Calculated properties

Compound; Space group; Functional; Remark; Calculated band gap [eV]; lab value
HgGeSe3; C222; DFT-HSE06; -; 1.4; -
Al2SeS; P-6m2; GW (G₀W₀@PBE); -; 2.2; -
PbSn2O6; P-31m, No. 162; r2SCAN+rVV10; -; 0.2; -
zinc-blende CaTe; -; HSEsol; -; 3.8; CaTe (Fm-3m): optical gap = 4.1 eV
Rb4Ni3F12; P2/m, No. 10; r2SCAN+U; -; 1.5; -
CaCoSi2; Cmcm, No. 63; DFT-PBEsol; -; 0.0; -
KTaO3; R-3, No. 148; DFT-HSE06; -; 6.2; KTaO3 (Pm-3m): band gap = 3.4 eV
CsLiGa2Br6; R3, No. 146; DD-RSH-CAM with spin-orbit coupling; -; 5.3; -
cubic perovskite CsCaF3; -; GW (G₀W₀@PBEsol); -; 10.4; -
TcPt2; I4/mmm, No. 139; DFT-r2SCAN; -; 0.0; -
GeH3Cl; Cmc2_1, No. 36; DFT-HSE06; -; 5.9; -
SrBiI; I4/mmm; DFT-PBEsol; -; 0.0; -
Zr(BO3)F; P2_1/m, No. 11; DFT-HSE06; -; 5.4; -
beta-BeO; -; DFT-r2SCAN; -; 8.1; BeO (P63mc): band gap = 10.6 eV
antifluorite Na2Se; Fm-3m, No. 225; GW (G₀W₀@PBE); -; 3.6; -
NdCuS2; P21/c; DFT-r2SCAN; 4f levels left out; 1.4; -